{"formula": "orthorhombic Mn₄O₃F₅", "sg": "No. 44", "xc": "r²SCAN+U", "elastic shear modulus [GPa]": 43.2, "Young's modulus E [GPa]": 116, "Poisson's coefficient ν": 0.34, "ρ_calc [g cm⁻³]": 4.35, "bulk modulus under hydrostatic loading [GPa]": 118, "universal elastic anisotropy index": 3.0}
{"formula": "tetragonal TiTaRu₄Al₂", "sg": "No. 123", "xc": "GAM", "ΔEf [eV atom⁻¹]": -0.73}
{"formula": "BaSi2-type SrGe₂", "xc": "r²SCAN+rVV10", "elastic shear modulus [GPa]": 24, "Young's modulus E [GPa]": 60}
{"formula": "orthorhombic Ba₃Au₄Ge₄", "sg": "No. 71", "xc": "r²SCAN", "electronic DOS at the Fermi energy [per eV per atom]": 0.50}
{"formula": "trigonal NiVAsO₆", "sg": "No. 163", "xc": "r²SCAN+U shifted to the HSE06 gap", "n(0)": 2.44, "ε∞": 5.95, "589 nm refractive index": 2.66, "long-wavelength refractive-index anisotropy": 0.182, "birefringence at a wavelength of 589 nm": 0.195, "optical absorption edge at 1 μm⁻¹ (direct transitions only) [eV]": 2.79}
{"formula": "orthorhombic Ti₅In", "sg": "No. 65", "xc": "r²SCAN", "volume [A^3/atom]": 18.0}
{"formula": "SrCaLa", "sg": "P4/nmm", "xc": "r²SCAN", "occupation n_5d per La atom": 2.4, "band center ε_5d − EF of occupied La states [eV]": -0.82, "occupation n_4f per La atom": 0.1, "band center ε_4f − EF of occupied La states [eV]": -0.61}
{"formula": "monoclinic FeO", "sg": "No. 15", "xc": "HSE06", "volume [A^3/atom]": 10.2, "expt.": "FeO (R-3m): volume 10.04 Å³/atom (12 K, diffraction)"}
{"formula": "As3Se4", "sg": "R-3m", "xc": "r²SCAN+rVV10", "volume [A^3/atom]": 22.7}
{"formula": "orthorhombic Zr₃Ni₂Si₃", "sg": "No. 63", "xc": "r²SCAN", "unscreened intraband plasma energy [eV]": 3.15, "lowest unscreened intraband plasma energy over electric-field directions [eV]": 2.53, "lowest-energy plasmon [eV]": 18.29, "solar energy absorption of an opaque layer [%]": 49, "T_lum (film thickness 10 nm) [%]": 25, "bandwidth of hyperbolic dispersion [eV]": 0.00}
{"formula": "monoclinic CaZn₃Ga₂", "sg": "No. 12", "xc": "r²SCAN", "volume [A^3/atom]": 18.4}
{"formula": "tetragonal ordered TaW₀.₂Mo₀.₈", "sg": "No. 123", "xc": "r²SCAN", "DOS at the Fermi level (SOC included) [per eV per atom]": 0.65}
{"formula": "monoclinic Sc₂Se₃", "sg": "No. 12", "xc": "PET-OMat-S (machine-learned potential)", "lowest Γ-point phonon frequency excluding acoustic modes (imaginary reported as negative) [cm^-1]": 88.66, "mean κ_lat (T = 300 K) [W/m·K]": 3.387, "lattice thermal conductivity (κxx + κyy + κzz)/3 at 300 K with one isotope per element [W/m·K]": 3.426}
{"formula": "CePd2Zn3", "sg": "P6/mmm", "xc": "r²SCAN", "ΔEf [eV atom⁻¹]": -0.59}
{"formula": "monoclinic TaVTe₄", "sg": "No. 10", "xc": "r²SCAN+rVV10", "theoretical 1L band gap [eV]": 0.00}
{"formula": "orthorhombic FeVTe₂", "sg": "No. 53", "xc": "HSE06", "theoretical band gap [eV]": 0.30}